DFT results

Experimentally, C13H18Cl2FeN4O (P1) has a volume of 10.32 Å³/atom (110 K, diffraction). According to r²SCAN+rVV10, C$_{13}$H$_{18}$Cl$_{2}$FeN$_{4}$O in P1, #1 has a volume per atom of 10.0 Å³/atom.
According to PBEsol+SOC, TaTiN in P3m1, #156 has a resistivity at 300 K with current parallel to a of 28 micro-ohm cm and a ρ$_{c}$(300 K) of 17 micro-ohm cm.
At the HSE06 level, a random alloy of Sc1.875Al0.125Te3 in Fddd shows a theoretical band gap with SOC of 0.38 eV and a theoretical bandgap bowing coefficient b of -1.12 eV.
According to r²SCAN+rVV10 with HSE06 band edges, substitutional Br on the S site in BS$_{2}$ in P2$_{1}$/c, #14 (crystallographic site 4e, x/a = 0.24, y/b = 0.03, z/c = 0.27) has an unpaired-electron count n$_{unp}$ at a net charge of +1 of 0.00, an unpaired-electron count n$_{unp}$ at a net charge of 0 of 1 and an unpaired-electron count n$_{unp}$ at a net charge of -1 of 0.00.
At the LDA+U level, a sheet of MnS2O6F2 in P-3 (3 layers) shows a CBM effective mass of 0.62 mₑ.
At the r²SCAN+rVV10 level, La2GeS in I41/amd shows a ρλ figure of merit along the worst transport axis of 99.6 ×10⁻¹⁶ Ω m².
According to r2SCAN, paraelectric hexagonal GaYO$_{3}$ has an enthalpy of formation of -2.98 eV per atom.
According to r²SCAN+rVV10, In$_{2}$ZnSe$_{4}$ in P$\bar{4}$2m, #111 (T = 600 K) has a phonon frequency at 50% of cumulative κ$_{lat}$ (grain size 100 nm) of 43 cm^-1 and a phonon frequency at 90% of cumulative κ$_{lat}$ (grain size 100 nm) of 80 cm^-1.
According to r2SCAN, ScRh7 in Fm-3m has a 3d orbital population per Sc atom (occupied states) of 1.8, a mean energy of the filled scandium 3d states measured from the Fermi level of -2.93 eV, a 4d orbital population per Rh atom (occupied states) of 8.2 and a mean energy of the filled rhodium 4d states measured from the Fermi level of -2.89 eV.
At the r2SCAN level, Ca3Ir2Ge3 in Cmcm shows a CIE L* of 73, an a* coordinate in CIELAB color space of 0.00, a b* (CIELAB color) of 2 and a chroma C* of 2.
According to r²SCAN+rVV10, AgCdInSe3 in Cm has a volume per atom of 27.9 Å³/atom.
According to r²SCAN with HSE06 band edges, substitutional Na on the Sr site in SrSeO$_{4}$ in P2$_{1}$/c, #14 has a zero-phonon line for electron capture in charge state 0 of 4.37 eV, a reorganisation energy λ for electron capture by a centre of charge 0 of 1.41 eV, an average vibrational quantum for electron capture by a centre of charge 0 of 57 meV, a lower bound on the HR factor for electron capture at charge 0 of 24.7, a classical barrier for nonradiative electron capture in the 0 charge state of 1.56 eV and a PL peak position for radiative electron capture by the 0 charge state of 2.96 eV.
At the r²SCAN+rVV10 with HSE06 band edges level, substitutional Al on the Ge site in Ag$_{2}$BaGeSe$_{4}$ in I222, #23 (remark: Its formation energy is below zero at every Fermi level, so either the crystal takes up this defect in bulk, or a competing phase that would limit it isn't listed) shows a (-/0) CTL above the VBM of 0.04 eV and a (-/0) CTL below the CBM of 0.89 eV.
At the HSE06+SOC level, holes in VAlO$_{4}$ in C2/m, #12 shows a Seebeck coefficient S at T = 300 K and doping concentration 1e+18 cm⁻³ of 765 μV K⁻¹, a Seebeck coefficient S at T = 300 K and doping concentration 1e+19 cm⁻³ of 567 μV K⁻¹, a Seebeck coefficient S at T = 300 K and doping concentration 1e+20 cm⁻³ of 370 μV K⁻¹ and a Seebeck coefficient S at T = 300 K and doping concentration 1e+21 cm⁻³ of 179 μV K⁻¹.
According to HSE06, substitutional Te on the As site complexed with a vacancy on the Al sublattice in AlAs (remark: v_Al can rearrange into a lower defect) has a binding energy E$_{b}$ for (Te$_{As}$–V$_{Al}$)$^{+}$ formed from Te$_{As}^{+}$ + V$_{Al}^{0}$ (energy cost of separating the pair) of 0.73 eV, a binding energy E$_{b}$ for (Te$_{As}$–V$_{Al}$)$^{0}$ formed from Te$_{As}^{+}$ + V$_{Al}^{-}$ (energy cost of separating the pair) of 1.16 eV, a binding energy E$_{b}$ for (Te$_{As}$–V$_{Al}$)$^{-}$ formed from Te$_{As}^{+}$ + V$_{Al}^{2-}$ (energy cost of separating the pair) of 1.47 eV and a binding energy E$_{b}$ for (Te$_{As}$–V$_{Al}$)$^{2-}$ formed from Te$_{As}^{+}$ + V$_{Al}^{3-}$ (energy cost of separating the pair) of 1.78 eV.
At the HSE06 level, RhIrMn$_{3}$Se$_{8}$ in Cm, #8 (at a pressure of 1 GPa) (remark: not the ground state) shows a net magnetization of 0.85 μB per atom.
At the r²SCAN+rVV10 with HSE06 band edges level, substitutional N on the Se site in rock-salt CaSe shows a (-/0) CTL above the VBM of 0.85 eV and a (-/0) CTL below the CBM of 2.12 eV.
At the r2SCAN level, AlPtTi$_{2}$ in F$\bar{4}$3m, #216 shows a 3d orbital population per Ti atom (occupied states) of 3.0, a mean energy of the filled titanium 3d states measured from the Fermi level of -1.92 eV, a 5d orbital population per Pt atom (occupied states) of 8.9, a mean energy of the filled platinum 5d states measured from the Fermi level of -4.46 eV, a 3p orbital population per Al atom (occupied states) of 2.6 and a mean energy of the filled aluminum 3p states measured from the Fermi level of -3.40 eV.
According to PBEsol, Mg4SiGeO8 in F-43m (-1.5% biaxial strain in the (001) plane) has an E(ε) − E(0) of 4.992 meV per atom and a direction-averaged in-plane stress σ$_{ip}$ (positive for tension) of -5.295 GPa.
At the PBEsol+DMFT level, cubic Laves phase Co$_{2}$Nb shows a largest paramagnetic-state d-shell local moment at long times of 0.253 Bohr magnetons and a largest instantaneous d-shell moment m$_{inst}$ of 1.755 Bohr magnetons.
According to PBEsol, TaAg$_{2}$CuSSe$_{3}$ in Cm, #8 has a directionally averaged hole effective mass (harmonic mean) of 0.745 mₑ, a VRH shear modulus G of 15.91 GPa, a Hill Young's modulus E$_{H}$ of 40.72 GPa, a maximum zone-centre vibrational frequency of the computational cell of 386.3 cm^-1, a mixing energy relative to Ag$_{3}$TaSSe$_{3}$ and Cu$_{3}$TaSSe$_{3}$ in the R3m structure of -7.312 meV per atom and a ν$_{VRH}$ of 0.280.
According to r2SCAN, La3Cu4In7 in C2/m has a lanthanum 5d density of states at the Fermi energy per eV per lanthanum atom of 0.81, a lanthanum 4f density of states at the Fermi energy per eV per lanthanum atom of 0.077, a copper 3d density of states at the Fermi energy per eV per copper atom of 0.11, an indium 5s density of states at the Fermi energy per eV per indium atom of 0.045 and an indium 5p density of states at the Fermi energy per eV per indium atom of 0.35.
According to r²SCAN+U, NpO$_{5}$S in C2/c, #15 has a hull distance of 0.0 meV per atom and a theoretical density of 5.17 g/cm3.
At the r2SCAN level, Sn$_{2}$Ni$_{2}$ScLa in P$\bar{3}$m1, #164 (at a pressure of 2 GPa) shows a minimum optical phonon frequency ω$_{min}$ at the Γ point (imaginary modes negative) of 93.71 cm^-1.
According to r²SCAN+rVV10, the (01$\bar{1}$2) face of DyTlTe$_{2}$ in R$\bar{3}$m, #166 (top layer Te, then TlDy, from the bulk band edges) (remark: 4f levels left out) has a surface ionization potential of 4.86 eV.
At the r2SCAN level, spinel Sc$_{2}$ZnO$_{4}$ (T = 600 K) shows a phononic part of the thermal conductivity of 7.0 W/(m·K), a κ$_{L}$ (isotopically pure) of 7.0 W/(m·K), a polycrystalline lattice thermal conductivity (100 nm grain size) of 4.8 W/(m·K), a phonon thermal diffusivity D$_{ph}$ of 2.1 mm²/s, an isochoric volumetric heat capacity of 3.26 MJ/(m³ K) and a heat-capacity-weighted anharmonic phonon linewidth as a percentage of frequency of 4.1.
At the r2SCAN level, scheelite ThGeO$_{4}$ shows a principal component of the electric field gradient at the thorium site of -12.5 ×10²¹ V/m², a thorium electric field gradient (EFG) asymmetry parameter of 0.00, a Th quadrupolar coupling constant C$_{Q}$ (absolute value) of 942 MHz, a highest Th NQR frequency of 282 MHz, a principal component of the electric field gradient at the germanium site of 5.09 ×10²¹ V/m² and a germanium electric field gradient (EFG) asymmetry parameter of 0.00.
At the r²SCAN+SOC level, holes in Bi$_{6}$GeSe$_{10}$ in R$\bar{3}$m, #166 (remark: The undoped crystal's own electrons and holes change the coefficient by 10 μV/K or more up to 10¹⁸ per cm³ at 300 K, up to 10¹⁹ at 600 K and up to 10²⁰ at 900 K, and the second set's often at heavier doping and lower temperature too. Those values, of which some even have their sign reversed, hang on the gap, and on giving electrons and holes the same relaxation time. r2SCAN usually makes a gap too narrow. HSE06 gives these bands a gap of 0.18 eV) shows a Seebeck coefficient S at T = 600 K and doping concentration 1e+19 cm⁻³ of 141 μV K⁻¹, a Seebeck coefficient S at T = 600 K and doping concentration 1e+20 cm⁻³ of 215 μV K⁻¹ and a Seebeck coefficient S at T = 600 K and doping concentration 1e+21 cm⁻³ of 90 μV K⁻¹.
According to optB86b-vdW, substitutional Cr on the W site in Ti$_{2}$WSiC$_{4}$ in P3m1, #156 (site fraction 1/4) has a total spin magnetic moment of the cell of 2.025 Bohr magnetons and a maximum atom-resolved spin moment of 1.833 Bohr magnetons.
According to HSE06+SOC, Ga$_{2}$Sr$_{3}$P$_{4}$ in C2/c, #15 has a thermopower of the undoped material at 900 K assuming DOS-proportional scattering of 751 μV K⁻¹.
At the r²SCAN+SOC level, cinnabar-type HgTe (remark: The undoped crystal's own electrons and holes change the coefficient by 10 μV/K or more up to 10¹⁸ per cm³ at 600 K and up to 10¹⁹ at 900 K, and the second set's often at heavier doping and lower temperature too. Those values, of which some even have their sign reversed, hang on the gap, and on giving electrons and holes the same relaxation time. r2SCAN usually makes a gap too narrow. HSE06 gives these bands a gap of 0.89 eV) shows a σ$_{aa}$/τ at zero doping and T = 600 K of 0.011 ×10¹⁸ per Ω m s, a σ$_{aa}$/τ at zero doping and T = 900 K of 0.18 ×10¹⁸ per Ω m s, an intrinsic c-axis conductivity normalised by the relaxation time τ at 600 K of 0.019 ×10¹⁸ per Ω m s and an intrinsic c-axis conductivity normalised by the relaxation time τ at 900 K of 0.31 ×10¹⁸ per Ω m s.
At the r²SCAN+rVV10 level, the tetragonal MoO$_{2}$ (101)/monoclinic B$_{4}$C (010) interface shows a minimum interfacial distance of 1.38 angstrom and a dipole potential step across the interface of -0.99 eV.